Computed values

When La3ZrZn4 (P4/mmm) is calculated with r2SCAN, the TMF is 64 K, the Weiss temperature is -64 K and the magnon energy bandwidth is 57 meV.

We ran r2SCAN+U on CaTiF5 (P21/c) and found that its TMF is 7.6 K, its Weiss temperature is 7.6 K and its magnon energy bandwidth is 7.8 meV.

In the lab, NiTa2O6 (P42/mnm) shows a Curie-Weiss temperature of -32 K (from the magnetic susceptibility, on a powder). When NiTa2O6 (P42/mnm) is calculated with r2SCAN+U, the TMF is 15 K and the Weiss temperature is -14 K.

We ran r2SCAN on Sr3SbO6 (R-3) and found that its TMF is 136 K, its Weiss temperature is 136 K and its magnon energy bandwidth is 610 meV.